Mg3GaN (Pm-3m) by DFT (LDA) => average volume per atom 15 A^3/atom
monoclinic Rb3NpF6 (C2) by DFT (r2SCAN) => average volume per atom 22 A^3/atom
tetragonal In2MoO6 (P41) by DFT (r2SCAN) => average volume per atom 12 A^3/atom
Mg3Zn2Se2Te3 (R3m) by DFT (PBEsol) => average volume per atom 28 A^3/atom
tetragonal NiCo4 (I4/m) by DFT (r2SCAN) => average volume per atom 11 A^3/atom
NbTeF2 (P2/m) by r2SCAN+rVV10 => average volume per atom 22 A^3/atom
hexagonal Mg2W3O8 (P63mc) by DFT (r2SCAN) (remark: doubtful: the cells may differ in a second way, such as a distortion that only some of them made, so their differences needn't come from the stated change) => average volume per atom 12 A^3/atom
Sn2H4O2SSe (Pc) by r2SCAN+rVV10 => average volume per atom 16 A^3/atom
monoclinic Li3LuAt6 (C2) by r2SCAN+rVV10 => average volume per atom 37 A^3/atom
trigonal Cu2HfP2 (P-3m1), at 2 GPa by HSE12s => average volume per atom 15 A^3/atom
Bi2TeS2 (R3m) by r2SCAN+D4 => average volume per atom 29 A^3/atom
orthorhombic Pd4Ge (Cmmm) by DFT (r2SCAN) => average volume per atom 16 A^3/atom
monoclinic Sc6Sn2SiTe3 (C2/m), at 2 GPa by DFT (PBEsol) => average volume per atom 23 A^3/atom
orthorhombic RhPt5 (Cmmm), +3% biaxial strain in the (010) plane by hybrid DFT (HSE06) => average volume per atom 15 A^3/atom
BaNb2O6 (C2/m) by DFT (r2SCAN) => average volume per atom 16 A^3/atom; vs lab value: BaNb2O6 (P21/c): volume 13.86 Å³/atom (diffraction)
Fe2AlC (P63/mmc) by DFT (r2SCAN) => average volume per atom 11 A^3/atom